Simulation summary

Formula & Symmetry & Case & Method & Result & expt. \\
\hline
tetragonal hafnium titanium niobium nitride (Hf$_2$TiNbN$_4$) & I-4m2 & - & PET-MAD-S 1.6 (machine-learned potential) & formation energy per atom -1.74 eV atom⁻¹ & - \\
In3Pb & Pm-3m & - & r²SCAN+rVV10 & net magnetic moment μ 0.00 μB per atom & - \\
NaAg2AlF6 & Fm-3m & - & DFT-r2SCAN & net magnetic moment μ 0.00 μB per atom & - \\
tetragonal lead molybdenum tungsten oxide (Pb$_2$MoWO$_8$) & I-4 & - & DFT (LDA) & formation energy per atom -2.17 eV atom⁻¹ & - \\
θ-tantalum nitride & P-6m2 & uniaxial ε_[0001] = +4.5%, ε$_⊥$ = 0 & DFT-r2SCAN & mean nearest-neighbour distance 2.268 Å; d$_{min}$(Ta–first shell) 2.268 Å; distance from Ta to its farthest first-shell neighbor 2.268 Å & - \\
monoclinic LiBaPb$_2$MgF$_9$ & Cm & - & DFT-HSE06 & formation energy per atom -3.10 eV atom⁻¹ & - \\
moissanite-6H (silicon carbide) & - & - & DFT-PBE & average volume per atom 10.5 Å^3/atom & volume = 10.36 Å³/atom (6-layer polytype, diffraction) \\
hcp cadmium & P6$_3$/mmc & - & DFT-PBEsol & unit-cell parameter a 2.937 Å; c-axis lattice parameter 5.646 Å; volumetric mass density 8.851 g/cc; mean nearest-neighbour distance 2.937 Å & a = 2.98, c = 5.62 Å (hexagonal), density = 8642 kg/m³ (hcp, 299 K) \\
ScInN2 & Pmmn & - & DFT-PBE & total (electronic + ionic) dielectric constant 48.1 & - \\
L21 Co$_2$CrGa & - & - & DFT-PBE & volumetric mass density 8.49 g/cc; energy above the convex hull of competing phases 27 meV/atom; E$_{coh}$ 4.30 eV atom⁻¹; D(E$_F$) 0.89 per eV per atom & - \\
monoclinic ScVN$_2$Cl$_2$ & P2$_1$/m & - & DFT-PBE & volumetric mass density 2.66 g/cc; energy above the convex hull of competing phases 210 meV/atom; E$_{coh}$ 5.18 eV atom⁻¹ & - \\
cubic InB$_3$N$_4$ & P-43m & - & MACE-MPA-0 (machine-learned potential) & compression modulus 230 GPa & - \\
perovskite KCuF3 & I4/mcm & - & r²SCAN+rVV10 & volumetric mass density 4.08 g/cc; energy above the convex hull of competing phases -36 meV/atom; E$_{coh}$ 3.97 eV atom⁻¹ & - \\
cubic Ba-Mg compound BaMg$_2$ & Fd-3m & - & DFT-r2SCAN & volumetric mass density 3.00 g/cc; energy above the convex hull of competing phases 15 meV/atom; E$_{coh}$ 1.90 eV atom⁻¹; D(E$_F$) 1.25 per eV per atom & - \\
zinc-blende BP & F-43m & - & DFT-r2SCAN & average volume per atom 11.6 Å^3/atom & volume = 11.68 Å³/atom (diffraction) \\
orthorhombic Na-Li-Au compound Na$_2$LiAu & Cmme & - & DFT-r2SCAN & bandwidth of hyperbolic dispersion 0.00 eV; chroma in the L*a*b* color space 4; lightness in CIE L*a*b* colour space 92; redness (a*) -1; b* value 4; lowest of the three principal plasma energies 4.43 eV & - \\
SmCoO3 & Pnma & (112) surface, no spin & DFT-r2SCAN & γ$_{surf}$ 1.66 J/m2 & - \\
wurtzite beryllium oxide & P6$_3$mc & -1% isotropic strain within the (0001) plane & MACE-MPA-0 (machine-learned potential) & average volume per atom 7.0 Å^3/atom & unstrained BeO (P63mc): volume = 6.90 Å³/atom (diffraction) \\
trigonal Ba$_2$H$_3$I & P-3m1 & - & DFT-r2SCAN & volumetric mass density 4.71 g/cc; energy above the convex hull of competing phases -13 meV/atom; E$_{coh}$ 3.11 eV atom⁻¹ & - \\
tetragonal MnO$_2$ (manganese dioxide) & I4$_1$/amd & - & DFT-r2SCAN & maximum local magnetic moment 2.41 Bohr magnetons; saturation magnetisation μ_0M_s 0.00 T; FM stabilisation energy against the most favourable competing order -54 meV per magnetic atom & MnO2 (rutile, P42/mnm): ordered moment = 2.34 μB (for Mn, neutron scattering) \\
YCo2SnC & Cmcm & - & r²SCAN, from the optical spectrum & plasma frequency ω$_p$ of the free electrons 3.02 eV & - \\
tetragonal copper tin oxide (CuSnO$_2$) & P4mm & 2D slab, 2 layers thick & revPBE+D3(BJ) & cleavage energy E$_{cl}$ 0.67 J/m2 & - \\
tetragonal CuGa$_3$As$_2$Te$_2$ & P-4m2 & - & r²SCAN with spin-orbit coupling & VB-edge spin splitting Δ$_v$ from r2SCAN 2 meV; Rashba spin-orbit coupling strength at the top of the valence band in r2SCAN 0.42 eV Å; spin splitting at the bottom of the conduction band with the r2SCAN meta-GGA 0.000 meV; Rashba coupling strength α$_R$ at the bottom of the conduction band in r2SCAN 0.18 eV Å; uniaxial spin fraction at the CB edge (r2SCAN) 50 % & - \\
trigonal calcium magnesium antimonide (CaMg$_2$Sb$_2$) & P-3m1 & -1.5% isotropic strain within the (0001) plane & DFT-PBEsol & average volume per atom 27.3 Å^3/atom & unstrained CaMg2Sb2 (P-3m1): volume = 28.51 Å³/atom (diffraction) \\